Reported measurements

- C6H9O2N3 (P212121, Z = 4, 105 K, diffraction): volume of the conventional unit cell (lab-measured) 701.2 Å³
- TlGeI3 (Pnma, 20 atoms per cell, experimental cell quoted from ICSD 201144): volume of the conventional unit cell (lab-measured) 726.9 Å³
- NdFe12B6 (SrNi12B6 type, metastable, R-3m, hexagonal axes, 57 atoms per cell): volume of the conventional unit cell (lab-measured) 602.5 Å³
- LaMnSbO (ZrCuSiAs type, tetragonal, P4/nmm, Z = 2, 300 K, X-ray diffraction): volume of the conventional unit cell (lab-measured) 171.7 Å³
- Sm2SiTeO4 (Pbcm, Z = 4, diffraction): volume of the conventional unit cell (lab-measured) 487.1 Å³
- MoH10C2S2N2O10 (C2/c, 108 atoms per cell, 293 K, diffraction): volume of the conventional unit cell (lab-measured) 1021 Å³
- C5H4BO3N2F3 (Pca21, 72 atoms per cell, 173 K, diffraction): volume of the conventional unit cell (lab-measured) 809.3 Å³
- SrTiO3 (Pm-3m, 5 atoms per cell, powder, X-ray diffraction): volume of the conventional unit cell (lab-measured) 59.61 Å³